First-principles data

## V2MnMo [P4/mmm]
PBEsol results
theoretical band-gap energy: 0.00 eV

## B4C [Cm], on the r2SCAN structure
evGW0 results
theoretical band-gap energy: 4.13 eV
measured: B4C (rhombohedral, R-3m): band gap 2.1 eV (298 K, listed as direct)

## Ca2 Cu6 P5 [I4/mmm], -0.8% equibiaxial strain in (001)
PBEsol results
theoretical band-gap energy: 0.00 eV
measured: unstrained Ca2 Cu6 P5 (I4/mmm): band gap 0 eV (a metal, no gap)

## Y3RhB7 [Cmcm]
r2SCAN results
theoretical band-gap energy: 0.00 eV

## HfPt6Ga [P4/mmm]
TM results
theoretical band-gap energy: 0.00 eV

## Ca1 Fe4 N4 [I4/m]
r2SCAN results
theoretical band-gap energy: 0.26 eV

## Ga4 In2 S5 Se1 [Cm], +5.4% shear deformation between [010] and [100]
GW (G₀W₀@r2SCAN) results
theoretical band-gap energy: 2.25 eV

## Ag1 Ge1 O6 Sr1 Ta1 [P4/nmm]
HSE06 results
theoretical band-gap energy: 4.75 eV

## Ca1 O8 Sr2 V2 [R3̄m]
HSE06 results
theoretical band-gap energy: 5.24 eV

## Ac1 Au2 Ge2 Sc1 [P3̄m1]
HSE06 results
theoretical band-gap energy: 0.00 eV

## Fr2HCl [R-3m]
HSE06 results
theoretical band-gap energy: 3.72 eV

## C₂₆H₂₂Ag₂F₁₄O₄S₂ [P1̄]
HSE06 results
theoretical band-gap energy: 4.30 eV